Calculated properties

1. Be7 Pt1 S16 Zn8 [P1, triclinic]: r²SCAN volume 17 A^3/atom
2. Na1 Pa1 Rb2 Se4 [P2/m, monoclinic]: r²SCAN+rVV10 volume 31 A^3/atom
3. B2 Lu1 Os3 [P6/mmm, hexagonal]: r²SCAN volume 13 A^3/atom [experiment: volume 13.16 Å³/atom (diffraction)]
4. Au5 Ga1 Pd6 [Immm, orthorhombic]: r²SCAN volume 16 A^3/atom
5. thallium arsenic selenide (Tl3AsSe3) [R3m, rhombohedral]: r²SCAN+rVV10 volume 29 A^3/atom [experiment: volume 28.50 Å³/atom (diffraction)]
6. wurtzite InSb [P63mc], +1.5% uniaxial strain along [0001]: r²SCAN volume 36 A^3/atom [experiment: unstrained InSb (F-43m): volume 33.98 Å³/atom (diffraction)]
7. 3C-carborundum: r²SCAN volume 10 A^3/atom [experiment: volume 10.35 Å³/atom (diffraction)]
8. Al2 Cu1 Pd1 Zr2 [C2/m, monoclinic]: LDA (remark: doubtful) volume 16 A^3/atom
9. Fe2Al [I41/amd]: MACE-MPA-0 (machine-learned potential) volume 12 A^3/atom
10. Al2 Ga1 Lu1 O6 [R3m, rhombohedral]: PBEsol volume 11 A^3/atom
11. N2 Sn1 Ti3 [P63/mmc, hexagonal]: PET-MAD-S 1.6 (machine-learned potential) volume 13 A^3/atom
12. Cu1 Ge1 Se7 Y3 [P63, hexagonal]: r²SCAN volume 24 A^3/atom
13. Al1 Ba1 Si1 [P-6m2, hexagonal]: vdW-DF3-opt2 volume 27 A^3/atom
14. Ca5 Ge10 Y4 [Pm, monoclinic]: r²SCAN volume 23 A^3/atom
15. Al2 Pd4 Y1 Zr1 [P-6m2, hexagonal]: r²SCAN volume 18 A^3/atom
16. Ni1 Ru2 Si1 [P4/mmm, tetragonal]: r²SCAN volume 12 A^3/atom
17. C20H18OS [P21, monoclinic]: r²SCAN+rVV10 volume 9 A^3/atom
18. Cr2 Ti1 [Fd-3m, cubic], ε_[111] = +0.5%, uniaxial: HSE06 volume 13 A^3/atom [experiment: unstrained Cr2 Ti1 (P63/mmc): volume 14.05 Å³/atom (diffraction)]
19. Cd1 In1 Na3 [P21/m, monoclinic]: r²SCAN volume 26 A^3/atom
20. Bi2 Ge3 O9 [P63/m, hexagonal], (11-20) in-plane biaxial strain of -1.2%: rev-vdW-DF2 volume 15 A^3/atom [experiment: unstrained Bi2 Ge3 O9 (P63/m): volume 14.86 Å³/atom (diffraction)]
21. Cu2CdSnSeS3 [Cm]: r²SCAN volume 22 A^3/atom
22. Mo3 Nb4 V2 [P-3m1, trigonal]: r²SCAN volume 16 A^3/atom
23. GaAlB2N4 [Amm2]: MACE-MPA-0+D3(BJ) (machine-learned potential) volume 8 A^3/atom
24. In3Ga3P4As2 [C222], 1 + 1 superlattice: HSE06 volume 24 A^3/atom